formula  symmetry  system  method  remark  result  experiment
Ni₂Fe₃Cr(PO₄)₆  R3, No. 146  -  r2SCAN+U  -  elastic constant C11 248 GPa; elastic constant C12 117 GPa; elastic constant C13 90.1 GPa; elastic constant C33 207 GPa; elastic constant C44 52.5 GPa; elastic constant C14 0.7 GPa  -
Nd₂Mo₂O₇  I4₁/a, No. 88  -  HSE06  -  ε∞ 6.03; RI 2.45; optical birefringence 0.012; reflectivity below the band gap 0.177; electronic polarizability 21.8 Å³ per formula unit  -
Ga₄N₃P  P3m1, No. 156  -  GFN1-xTB (tight binding)  -  mean atomic volume 16 Å³ per atom  -
Pd₃In  Fm-3m, No. 225  -  AM05  -  theoretical band gap Eg 0.0 eV  -
Hf₃NbMn₈  P3m1, No. 156  vanadium incorporated on the Hf sublattice (next to 1 Hf, 12 Mn and 3 Nb), 1 in 9  PBEsol  -  N(E) within ~0.4 eV of EF 1.366 states/eV per atom; spin polarization ratio near the Fermi energy 3.52 %; maximum spin magnetic moment on a single atom 0.474 μ_B  -
Bi4Te3S3  Pmn21  +1.5% shear strain between [010] and [100]  r2SCAN+D3(BJ)  -  frequency of the lowest Γ-point optical mode (negative values denote imaginary frequencies) 12.98 1/cm  -
MgZn₂O₃  Imm2, No. 44  Al incorporated on the Mg sublattice  HSE06  -  (+/0) CTL above the VBM 3.14 eV; (+/0) CTL below the CBM 0.06 eV  -
CaLa₃InSnGe₄  Pm, No. 6  -  BEEF-vdW  -  mean atomic volume 27 Å³ per atom  -
V₂MoSi  P4₂/mmc, No. 131  -  PBEsol  -  bulk modulus B 230 GPa  -
TiAlRu  Pmma, No. 51  -  r2SCAN  -  N(E) within ~0.4 eV of EF 0.604 states/eV per atom; isotropic shear modulus μ (Hill approximation) 67.43 GPa; Hill-averaged Young's modulus 176.2 GPa; Voigt-Reuss-Hill Poisson ratio ν_VRH 0.306; polycrystalline longitudinal sound velocity 6.103 km s⁻¹; aggregate shear-wave velocity VS 3.224 km s⁻¹  -
spinel Lu₂MgSe₄  -  -  r2SCAN+rVV10  -  conduction-band effective mass 0.40 mₑ  -
BaLaMg₄  F-43m, No. 216  -  r2SCAN  -  bulk modulus B 30 GPa  -
SiP  P-3m1  +1% biaxial strain in the (0001) plane  optB88-vdW  -  mean atomic volume 21 Å³ per atom  unstrained SiP (Cmc21): volume = 20.64 Å³/atom (293 K, diffraction)
Te_N substitutional defect at the interface between ZrB₂(0001) and GaN(0001)  -  0.71×10¹⁴ per cm²  r2SCAN  the reference site may not be converged; an idealized interface; this method failed its lab check on Si and Ge  bulk-to-interface segregation energy ΔE_seg (GaN bulk reference) -2.11 eV  -
CaPt(BO₃)₂  R-3, No. 148  at 600 K  r2SCAN  -  frequency at 50% cumulative lattice thermal conductivity 85 1/cm; frequency at 90% cumulative lattice thermal conductivity 182 1/cm  -
ScMnPt₂  I4/mmm, No. 139  (100)-oriented surface, 6.1 Å film  TM  -  magnetization M 1.1 μB/atom  -
CaBiO₃  R3, No. 146  -  r2SCAN  -  refractive index for light polarized perpendicular to the c axis 2.167; refractive index for light polarized along the c axis 2.180  -
Ba₂LaSbO₆  C2/m, No. 12  -  r2SCAN  -  Sb 5s orbital occupancy per atom 0.7; DOS-weighted average of E − E_VBM over occupied Sb 5s states -6.77 eV; Sb 5p orbital occupancy per atom 1.1; DOS-weighted average of E − E_VBM over occupied Sb 5p states -3.62 eV; O 2p orbital occupancy per atom 5.1; DOS-weighted average of E − E_VBM over occupied O 2p states -1.41 eV  -
NbIr  Pmma, No. 51  -  r2SCAN  -  bare intraband plasma frequency ħω_p 5.63 eV; lowest bare plasma energy over all polarisations 4.68 eV; lowest volume plasmon energy Ep 13.31 eV; total solar absorptance of an opaque surface 36 %; visible light transmittance of a 10 nm film 17 %; hyperbolic bandwidth 0.00 eV  -
YBO₂Se  Cmc2₁, No. 36  +2.4% uniaxial strain along [010]  r2SCAN  doubtful  orientationally averaged effective hole mass (harmonic average) 0.724 mₑ  -
BaZrN₂  P4/nmm, No. 129  vanadium incorporated on the Zr sublattice  r2SCAN with HSE06 band edges  further charges may be stable  (+/0) CTL above the VBM 1.52 eV; (+/0) CTL below the CBM 0.55 eV  -
I-42d CuGaSe₂ (110)/I-42d ZnGeP₂ (110) interface  -  -  r2SCAN+rVV10  -  work of separation (WoS) 1.58 J/m2; closest atomic contact across the interface 2.20 Å; interface dipole energy -0.12 eV  -
Sc₂Sb  P4/nmm, No. 129  (101)-oriented surface, 14.7 Å film  LDA  -  N(E) within ~0.2 eV of EF 1.335 states/eV per atom  -
MnPtCuGa  F-43m  -  r2SCAN  -  elastic shear modulus 25.8 GPa; modulus of elasticity in tension 73.4 GPa; Poisson's ratio 0.42; density 11.4 g/cc; hydrostatic bulk modulus 156 GPa; Ranganathan–Ostoja-Starzewski anisotropy index 72  -